Task: estimate the r2SCAN + SOC result for Pt8RhV2 in C2/m.
Answer: anisotropy constant K 2.82 MJ/m³, anisotropy energy E_ani 1.4 meV per magnetic atom and magnetic polarization J (spin only) 0.12 T

Task: estimate the r2SCAN + SOC result for Pd4Pt3Rh in Pmm2.
Answer: anisotropy constant K 3.55 MJ/m³, magnetic hardness parameter √(K/(μ₀M_s²)) 5.61, upper limit of the energy product 28 kJ/m³ and magnetic polarization J (spin only) 0.38 T

Q: What does r2SCAN + SOC give for BiIrO6Sc in P-31c?
A: The anisotropy constant K is 3.92 MJ/m³ and the anisotropy energy E_ani is 2.9 meV per magnetic atom.

Q: What does r2SCAN + SOC give for Ba2MnO6Te in Fm-3m?
A: The anisotropy constant K is -0.080 MJ/m³ and the anisotropy energy E_ani is -0.070 meV per magnetic atom.

Q: What does r2SCAN + SOC give for CrRh6Ga in P4/mmm?
A: The anisotropy constant K is 0.37 MJ/m³ and the anisotropy energy E_ani is 0.25 meV per magnetic atom.

Task: estimate the r2SCAN + SOC result for Fe4CoIr7 in P-3m1.
Answer: anisotropy constant K 10.3 MJ/m³ and anisotropy energy E_ani 2.1 meV per magnetic atom

Q: What does r2SCAN + SOC give for Ag7F12V in R-3?
A: The anisotropy constant K is -0.18 MJ/m³ and the anisotropy energy E_ani is -0.34 meV per magnetic atom.

Task: estimate the r2SCAN + SOC result for AlPd9V2 in P4/mmm.
Answer: anisotropy constant K -0.12 MJ/m³ and anisotropy energy E_ani -0.064 meV per magnetic atom

Q: What does r2SCAN + SOC give for AlB2Fe2 in P4/mbm?
A: The anisotropy constant K is -2.15 MJ/m³, the anisotropy energy E_ani is -0.29 meV per magnetic atom and the magnetic polarization J (spin only) is 0.79 T.
Experiment gives AlB2Fe2 (Cmmm) a saturation moment per atom of 0.48 μB (2 K, saturation magnetisation).

Q: What does r2SCAN + SOC give for MnPtSb2Ti2 in R3m?
A: The anisotropy constant K is 0.57 MJ/m³, the anisotropy energy E_ani is 0.41 meV per magnetic atom and the magnetic polarization J (spin only) is 0.10 T.

Q: What does r2SCAN + SOC give for CrS4SnZn in Imma?
A: The anisotropy constant K is 0.062 MJ/m³, the anisotropy energy E_ani is 0.054 meV per magnetic atom, the anisotropy field is 0.68 T, the magnetic hardness parameter √(K/(μ₀M_s²)) is 1.22, the upper limit of the energy product is 10 kJ/m³ and the magnetic polarization J (spin only) is 0.23 T.

Q: What does r2SCAN + SOC give for SrFe2OS2 in Pmmn?
A: The anisotropy constant K is 0.54 MJ/m³ and the anisotropy energy E_ani is 0.19 meV per magnetic atom.

Task: estimate the r2SCAN + SOC result for FePd2Pt9 in P4/mmm.
Answer: anisotropy constant K -1.45 MJ/m³ and anisotropy energy E_ani -1.6 meV per magnetic atom

Q: What does r2SCAN + SOC give for AlCoIrTi in F-43m?
A: The anisotropy constant K is 0.93 MJ/m³ and the anisotropy energy E_ani is 0.31 meV per magnetic atom.

Q: What does r2SCAN + SOC give for AsMnNaO4 in Pnma?
A: The anisotropy constant K is 0.043 MJ/m³ and the anisotropy energy E_ani is 0.024 meV per magnetic atom.

Q: What does r2SCAN + SOC give for Sr2FeN2 in C2/m?
A: The anisotropy constant K is 0.31 MJ/m³ and the anisotropy energy E_ani is 0.18 meV per magnetic atom.